rhombohedral thorium(IV) nitride (space group R-3m) was studied in HSE06, where its computed band gap equals 2.36 eV. In the lab, it shows a band gap of 1.7 eV. A 2D form of monoclinic Ge4SSeTe2 (space group P2_1/m) (1L) was studied in rev-vdW-DF2, where its computed direct band gap equals 0.787 eV. delafossite YCuO2 (space group R-3m) was studied in r2SCAN, where its static relative permittivity equals 10.3. Within r²SCAN+rVV10, orthorhombic Ga(NH2)F2 (space group Cmc2_1) is found to have a net spin moment of 0.00 μB/atom. CsCl-type nickel beryllide was studied in the RPA on formation and cohesion (on PBE's orbitals), where its energy of formation from the elements within the RPA equals -0.44 eV/atom and its RPA atomization energy per atom equals 4.01 eV/atom. hexagonal Mo2CSi (space group P-6m2) was studied in r2SCAN, where its second-order elastic constant C13 equals 184.2 GPa, its second-order elastic constant C33 equals 541.7 GPa, its second-order elastic constant C44 equals 206.3 GPa, its orientationally averaged unscreened plasma frequency equals 3.972 eV, its bare in-plane plasma frequency ω_p,ab equals 3.488 eV and its intraband plasma energy for polarisation parallel to the c axis equals 4.796 eV. trigonal CdHg3S2Se2 (space group P3m1) (pressure: 8 GPa) was studied in RPBE, where its volume per atom equals 26.2 Å3/atom. antifluorite lithium selenide (space group Fm-3m) was studied in r²SCAN+D4, where its direction-averaged hole mass m_h (harmonic mean) equals 0.617 m_e.